First-principles data

Crystal, Symmetry, Case, measured, Theory, Remark, Result
PbRhCe, P-62m, -, -, DFT (r2SCAN), -, ⟨q_Bader⟩(Ce) 1.41 e; ⟨q_Bader⟩(Rh) -1.10 e; ⟨q_Bader⟩(Pb) -0.31 e
Sc3IrO6, R-3, at 600 K, -, DFT (r2SCAN), -, lattice heat conductivity 5.6 W/m-K; κL (isotopically pure) 5.6 W/m-K; lattice thermal conductivity κL for 100 nm grains 4.2 W/m-K; lattice thermal diffusivity (D_lat) 1.7 mm²/s; volumetric heat capacity at constant volume 3.27 MJ/(m³ K); heat-capacity-weighted anharmonic phonon linewidth as a percentage of frequency 2.7
Ga2PN, P4/mmm, "+2.4% biaxial strain in the (001) plane, other dimensions held", -, DFT (PBEsol), -, D(E) averaged from about 0.2 eV below to about 0.2 eV above EF 0.479 states/eV per atom; Fermi-surface average of vF 5.116 10⁵ m/s; energy difference ΔE with respect to the unstrained lattice 14.26 meV per atom; direction-averaged in-plane stress σip (positive for tension) 6.487 GPa
NiNb2Se4S2, C2/m, -, -, r²SCAN+rVV10, -, formation energy per atom -0.84 eV per atom
C21H15ClO, Cc, -, -, r²SCAN+rVV10 shifted to the HSE06 gap, -, static refractive index n(0) 1.96; optical dielectric constant 3.83; refractive index at 589 nm 2.14; long-wavelength birefringence 0.713; birefringence at 589 nm 1.047; absorption threshold for vertical transitions at α = 1 μm⁻¹ 2.92 eV
HZO, P-4m2, -1.2% biaxial strain in the (001) plane, -, rev-vdW-DF2, -, computed band gap 4.39 eV
cesium fluorosilicate, Fm-3m, -, -, DFT (r2SCAN), -, highest infrared-active longitudinal optical mode frequency 773 1/cm
Hf2N2Se, P-3m1, at 300 K, -, DFT (r2SCAN), -, third-order force as a percentage of the second-order force for classical thermal displacements 13; percentage of the inverse lifetime of heat-carrying phonons due to four-phonon collisions 11; tunnelling contribution as a percentage of thermal conductivity 0.00
TlC6OF5, P-1, n-type carriers, -, HSE06 + SOC, -, Seebeck coefficient S at T = 600 K and doping concentration 1e+18 cm⁻³ -540 μV/K; Seebeck coefficient S at T = 600 K and doping concentration 1e+19 cm⁻³ -343 μV/K; Seebeck coefficient S at T = 600 K and doping concentration 1e+20 cm⁻³ -160 μV/K; Seebeck coefficient S at T = 600 K and doping concentration 1e+21 cm⁻³ -47 μV/K
L12 Ni3Mn, -, at 600 K, -, DFT (r2SCAN), -, median free path of the heat carriers 9.3 nm; κ-weighted median phonon speed 2.7 km s⁻¹; median lifetime of heat-carrying phonons 3.3 ps
BiAuSe, Pca21, -, -, hybrid DFT (HSE06), -, computed lowest direct bandgap 0.66 eV
Zn2RhScLa2, I4/mmm, -, -, DFT (LDA), doubtful: it includes the strain energy of another functional's geometry, formation energy per atom -0.35 eV per atom
ZrIn2C, P63/mmc, -, -, DFT (r2SCAN), -, computed band gap 0.00 eV
titanium oxysulfate, Pnma, -, -, hybrid DFT (HSE06), -, computed band gap 3.71 eV
niobium diphosphide, C2/m, -, -, DFT (r2SCAN), -, 4d-projected local density of states at the Fermi level per eV per niobium atom 0.069; 3p-projected local density of states at the Fermi level per eV per phosphorus atom 0.025
Au2Tl2P2Se6, C2/m, p-type conduction, -, r²SCAN + SOC, "The undoped crystal's own electrons and holes change the coefficient by 10 μV/K or more up to 10¹⁸ per cm³ at 900 K, and the second set's often at heavier doping and lower temperature too. Those values hang on the gap, and on giving electrons and holes the same relaxation time. r2SCAN usually makes a gap too narrow. HSE06 gives these bands a gap of 1.55 eV", Seebeck coefficient S at T = 900 K and doping concentration 1e+18 cm⁻³ 612 μV/K; Seebeck coefficient S at T = 900 K and doping concentration 1e+19 cm⁻³ 497 μV/K; Seebeck coefficient S at T = 900 K and doping concentration 1e+20 cm⁻³ 301 μV/K; Seebeck coefficient S at T = 900 K and doping concentration 1e+21 cm⁻³ 113 μV/K
Sc6P3TeS2, C2/m, -, -, DFT (r2SCAN), -, CIELAB lightness 60; a* coordinate in CIELAB color space 0.00; yellowness (b*) -5; C* 5
wurtzite gallium nitride, P63mc, -, "shear modulus = 118 GPa, Young's modulus = 320 GPa, C11 = 390 GPa (wurtzite, single crystal, bulk), C12 = 145 GPa (wurtzite), C13 = 106 GPa (single crystal, 300 K), C33 = 379 GPa (wurtzite)", DFT (r2SCAN), -, shear modulus (VRH average) 112.3 GPa; VRH-averaged elastic modulus E 282.4 GPa; elastic stiffness constant C11 355.2 GPa; elastic stiffness constant C12 133.3 GPa; elastic stiffness constant C13 92.15 GPa; elastic stiffness constant C33 399.9 GPa
CuPt3Ni2, P4/mmm, -, -, DFT (r2SCAN), -, reflectance (λ = 450 nm) 63 %; reflectance (λ = 550 nm) 66 %; reflectance (λ = 633 nm) 71 %; reflectance (λ = 650 nm) 71 %
non-crystalline 30.9Al2O3-30.2SiO2-25.9HfO2-12.9Ta2O5 (mol%), -, -, -, r²SCAN+rVV10, a learned potential made the glass; this method failed its lab check; its conductivities tend to be low, κAF at 100 K 0.365 W/m-K; κAF at 150 K 0.527 W/m-K; κAF at 200 K 0.648 W/m-K; κAF at 250 K 0.738 W/m-K; κAF at 400 K 0.893 W/m-K; κAF at 500 K 0.946 W/m-K
Cr2NiS4, C2/m, -, -, r²SCAN shifted to the HSE06 gap, -, "real part of the refractive index for E ∥ b at 589 nm 3.47; refractive index n for 589 nm light polarised at 56° to the c axis 3.98; n (λ = 589 nm, E at 29° to a) 4.18"
yttrium oxycyanamide, P63/mmc, -, -, DFT (r2SCAN), -, energy offset between the first and second valence bands 0.00 eV
yellow indium(I) chloride, -, -, formation enthalpy = -44.5 kcal/mol (298 K), HSEsol, -, formation energy per atom -0.84 eV per atom
GaAl3O6, R3, -, -, DD-r²SCANH with spin-orbit coupling, -, offset of the lowest direct gap above the band gap computed with DD-r²SCANH 0.06 eV
OsBaF6 (11-20), R-3m, 3.8 Å film, -, DFT (PBEsol), -, magnetic moment per atom 0.25 μ_B/atom
Ni2CaGeAs, I4mm, -, -, DFT (r2SCAN), -, absorptive part of the interband relative permittivity at 0.5 eV 51; absorptive part of the interband relative permittivity at 0.75 eV 24; absorptive part of the interband relative permittivity at 1 eV 15; absorptive part of the interband relative permittivity at 1.25 eV 13; absorptive part of the interband relative permittivity at 1.5 eV 10; absorptive part of the interband relative permittivity at 2 eV 11
Ni2Pd9Te, P4/mmm, "neutral antisite Te on the Pd sublattice (site 4 of 4), 24-atom cell", -, mBEEF, "doubtful: the cells may be in different spin or electronic states, so their differences needn't come from the stated change", D(E) averaged from about 0.4 eV below to about 0.4 eV above EF 0.780 states/eV per atom; degree of spin polarisation around EF -27.41 %; total spin moment per cell 6.559 Bohr magnetons; max. atomic spin moment ms 1.251 Bohr magnetons
CoFe5Zr2Hf, P-3m1, -, -, DFT (r2SCAN), -, formation energy per atom -0.22 eV per atom
barium copper sulfur fluoride, P4/nmm, -, -, DFT (r2SCAN), -, Pugh ratio (K/G) 2.19; longitudinal sound velocity 4.42 km s⁻¹; shear sound velocity 2.36 km s⁻¹; average elastic wave velocity vm 2.63 km s⁻¹; characteristic Debye temperature Θ 294 K; amorphous limit of the lattice thermal conductivity 0.71 W/m-K
TiSi2C3, Pmm2, -, -, DFT (PBEsol), -, Debye temperature from elastic constants 748.2 K
AlGaCu4TiSc, P4/mmm, -, -, DFT (r2SCAN), -, formation energy per atom -0.37 eV per atom
GaZnNi2Y4, R-3m, -, -, HSEsol, -, D(E) averaged from about 0.2 eV below to about 0.2 eV above EF 0.532 states/eV per atom